Simulation summary

## Ge1 Sn1 Te2, 2D sheet, 2L, θ = 180°, Sn aligned over a subsurface Te atom
mTASK results
remark: doubtful
E_vac − E_VBM: 4.58 eV

## Ga2 P1 Sb1 (I-42d), (001) surface plane, terminated by half a layer of Ga over SbP, from the bulk band edges
hybrid DFT (HSE06) results
E_vac − E_VBM: 4.82 eV

## Ca1 O6 Rh1 Sr3 (R-3c), (02-21) surface plane, terminated by O over O, SrCaO (out of SrCaO2) and O, from the bulk band edges
DFT (r2SCAN) results
E_vac − E_VBM: 4.26 eV

## SrCuF4 (I4/mcm), (001) surface, ending in half a plane of Cu over 2 F, from the bulk band edges
hybrid DFT (HSE06) results
E_vac − E_VBM: 9.43 eV

## Al1 Fe1 O4 Zn1 (Imma), (110) surface plane, terminated by half a layer of Zn over FeAlO4, from the bulk band edges
hybrid DFT (HSE06) results
E_vac − E_VBM: 6.47 eV

## ilmenite NaSbO3 (R-3), (0001) surface
DFT (r2SCAN) results
E_vac − E_VBM: 5.64 eV

## HgZnSSe (P2221), (110) surface, 16.3 Å film
WC results
E_vac − E_VBM: 5.55 eV

## Ga1 Ge1 O3 (P-31m), (10-11) surface plane, terminated by O over Ga, from the bulk band edges
hybrid DFT (HSE06) results
E_vac − E_VBM: 7.32 eV

## Al1 Bi1 O4 (Cmmm), (100) surface plane, 6.5 Å thick
DFT (r2SCAN) results
E_vac − E_VBM: 7.49 eV

## B2 S4 Sn1 (P2_1/c), (010) surface plane, terminated by S over B, from the bulk band edges
hybrid DFT (HSE06) results
E_vac − E_VBM: 5.97 eV

## Ca2Ta2O7 (calcium pyrotantalate) (C2/m), (010) surface plane, terminated by Ca over 2 O, from the bulk band edges
DFT (r2SCAN) results
E_vac − E_VBM: 6.24 eV

## Ba1 Cu2 S4 Si1 (I222), (010) surface plane
DFT (r2SCAN) results
E_vac − E_VBM: 5.06 eV

## Li8PbO6 (R-3), (0001) surface, ending in 3 Li over 3 O, from the bulk band edges
DFT (r2SCAN) results
E_vac − E_VBM: 4.33 eV

## α-barium pentafluoroaluminate, (001) surface plane, terminated by 2 F over Ba, from the bulk band edges
DFT (r2SCAN) results
E_vac − E_VBM: 7.75 eV

## CuP2BiSe6 (R-3), sheet, 1 layer
rev-vdW-DF2 results
remark: doubtful
E_vac − E_VBM: 5.98 eV

## Cu1 Ga1 O3 S1 Sr2 (P4/nmm), (100) surface plane, terminated by Cu1 Ga1 O3 S1 Sr2 over Cu1 Ga1 O3 S1 Sr2, from the bulk band edges
hybrid DFT (HSE06) results
E_vac − E_VBM: 3.99 eV

## Ag1 C2 K1 (P4/mmm), (110) surface plane, 6.0 Å thick
DFT (r2SCAN) results
E_vac − E_VBM: 5.31 eV

## Al5 In3 O12 (Ia-3d), (100) surface plane, terminated by half a layer of InAl over 2 O, from the bulk band edges
hybrid DFT (HSE06) results
E_vac − E_VBM: 8.25 eV

## TlCu3Ti2S5 (Cmcm), (130) surface
DFT (r2SCAN) results
E_vac − E_VBM: 4.13 eV

## Al1 Mo1 O7 V1 (Pnma), (010) surface plane, terminated by half a layer of O over half a layer of O, AlVMoO3, 2 O, 2 O and AlVMoO3, from the bulk band edges
DFT (r2SCAN) results
E_vac − E_VBM: 8.86 eV

## Al3 Mg1 O8 Sb1 (R-3m), (10-14) surface plane
DFT (r2SCAN) results
E_vac − E_VBM: 8.07 eV

## ZnSnP2 (P-4m2), (100) surface, ending in half a plane of SnP over ZnP, from the bulk band edges
DFT (r2SCAN) results
E_vac − E_VBM: 5.20 eV
lab value: ZnSnP2 (I-42d): surface ionisation energy = 5.2 eV

## Ba3 Ca1 O6 Ru1 (R-3c), (11-20) surface plane, terminated by 2 Ba over 2 O, from the bulk band edges
DFT (r2SCAN) results
remark: The ionisation energy lies outside the usual range, so it may be wrong
E_vac − E_VBM: 1.64 eV

## Cu2 Nb8 O21 (C2/m), (100) surface plane, terminated by Nb over 2 O, from the bulk band edges
DFT (r2SCAN) results
E_vac − E_VBM: 4.73 eV

## Ag1 Ga4 In1 Te8 (C2), (100) surface plane, terminated by Te (out of GaTe2) over GaTe (out of GaTe2) and Te, from the bulk band edges
hybrid DFT (HSE06) results
E_vac − E_VBM: 5.53 eV

## RbScGeBr6 (P312), (11-20) surface, 14.0 Å film
DFT (LDA) results
E_vac − E_VBM: 6.66 eV

## As1 S1 Sc1 (Pnma), (102) surface plane, terminated by As over S, from the bulk band edges
hybrid DFT (HSE06) results
E_vac − E_VBM: 5.95 eV

## Al1 Cu1 Ni1 Zr1 (F-43m), (110) surface plane, 4.3 Å thick
DFT (PBEsol) results
E_vac − E_VBM: 4.06 eV

## Au2O3 (auric oxide) (Fdd2), (101) surface plane, terminated by O over Au, from the bulk band edges
hybrid DFT (HSE06) results
E_vac − E_VBM: 7.43 eV

## cubic barium chloride, (110) surface plane, terminated by BaCl2 over BaCl2, from the bulk band edges
r2SCAN+rVV10 results
E_vac − E_VBM: 6.95 eV

## Cu5 O13 Sc5 (P1), (211) surface plane, terminated by O over 2 O, from the bulk band edges
DFT (r2SCAN) results
E_vac − E_VBM: 5.24 eV

## Y6OsI10 (P-1), (11-3) surface, ending in 4 I (out of Y4OsI10) over Y, Y4OsI6 (out of Y4OsI10) and Y, from the bulk band edges
r2SCAN+rVV10 results
E_vac − E_VBM: 4.28 eV